{"compound": "tetragonal SiC3", "space_group": "P-4m2", "system": "under biaxial strain of +4.5% in the (001) plane, other dimensions fixed", "method": "PBEsol", "static dielectric constant": 8.9}
{"compound": "rhombohedral lanthanum aluminum oxide", "system": "pressure: 4 GPa", "method": "HSE06@PBE", "calculated smallest direct gap [eV]": 5.903, "experiment": "LaAlO3 (R-3c) at ambient pressure: band gap = 5.6 eV (single crystal, optical measurement)"}
{"compound": "tetragonal Ag2CuSn", "space_group": "I-4m2", "method": "PBEsol", "remark": "without LO-TO splitting", "highest zone-center phonon frequency [cm-1]": 167}
{"compound": "Ti3Mo3Al2", "space_group": "R32", "method": "PBE", "density of states within about 0.2 eV of the Fermi level [states/eV per atom]": 1.166}
{"compound": "orthorhombic W2IrPt", "space_group": "Pmm2", "method": "PET-OMat-S (machine-learned potential)", "lowest optical phonon at the zone centre (negative if imaginary) [cm⁻¹]": 97.57}
{"compound": "tetragonal AgHg2InTe4", "space_group": "I-42m", "method": "r2SCAN+rVV10", "density [g/cm³]": 6.91, "energy above competing phases [meV/atom]": 1, "cohesive energy [eV/atom]": 2.41}
{"compound": "CaBi2", "space_group": "Cmmm", "method": "r2SCAN", "net magnetic moment [μB/atom]": 0.00}
{"compound": "alpha-magnesium metal", "system": "+4.5% (10-10) biaxial strain", "method": "r2SCAN", "remark": "without LO-TO splitting", "highest zone-center phonon frequency [cm-1]": 223, "experiment": "unstrained Mg (hcp, P63/mmc): highest zone-centre phonon = 7.23 THz (290 K, Γ3+ mode, from force-constant fit to measured phonon data)"}
{"compound": "tetragonal HfSnS4", "space_group": "P-421m", "method": "PBE", "volume [Å³/atom]": 23.5}
{"compound": "Li", "space_group": "Fm-3m", "method": "r2SCAN", "volume [Å³/atom]": 21.1, "experiment": "volume = 21.35 Å³/atom (diffraction)"}
{"compound": "tetragonal SrCu2Sb2", "space_group": "P4/nmm", "method": "r2SCAN", "density [g/cm³]": 6.79, "energy above competing phases [meV/atom]": -2, "cohesive energy [eV/atom]": 3.44, "states at Fermi level [per eV per atom]": 0.29}
{"compound": "Ga3Al2Sb5", "space_group": "R3m", "system": "(11-20) surface, 8.7 Å film", "method": "PBEsol", "surface ionization energy [eV]": 4.67}
{"compound": "LiCa2AuP2", "space_group": "P-6m2", "method": "HSE06", "calculated least direct gap [eV]": 0.37}
{"compound": "monoclinic U2AsP", "space_group": "P2/m", "method": "r2SCAN", "remark": "the crystal is unstable", "energy given off in reacting with ice [eV per molecule]": 2.26}
{"compound": "Cr3GeN", "space_group": "Cmcm", "system": "double counting: fixed, kelvin: 600", "method": "PBEsol+DMFT at 600 K with a fixed double counting", "magnetic ions' share of the states at the poorer edge of the gap by DMFT, taken as 0 if there is no gap or a wide band sets it [%]": 0.0}
{"compound": "monoclinic NiMn2Fe2Se5", "space_group": "C2", "method": "r2SCAN", "density [g/cm³]": 4.93, "energy above competing phases [meV/atom]": 75, "cohesive energy [eV/atom]": 3.84, "states at Fermi level [per eV per atom]": 0.14}